DFT results

actinium sesquioxide (Ac2O3) (P-3m1) by DFT (r2SCAN) => V/N 18.3 Å³ per atom; vs measured: volume = 18.16 Å³/atom (diffraction)
Ge2Si (Fm-3m) by DFT (PBEsol) => electronic DOS in a window of about ±0.2 eV centered on the Fermi energy 0.495 states/eV per atom, mean carrier speed at the Fermi energy 11.88 10⁵ m/s, direction-averaged Drude plasma frequency 10.34 eV, orientation-averaged ρλ product 5.883 10⁻¹⁶ Ω m², intraband plasma energy for polarisation parallel to the basal plane 10.33 eV, Drude plasma energy ħω_p along the c axis 10.34 eV
MgNi2GaH (P4/mmm) by DFT (r2SCAN) => E_f -0.31 eV per atom
3C-carborundum, ε_[110] = -1.2%, uniaxial by PET-MAD-S 1.6 (machine-learned potential) => strain energy per atom 2.070 meV/atom, uniaxial stress (tension positive) -5.292 GPa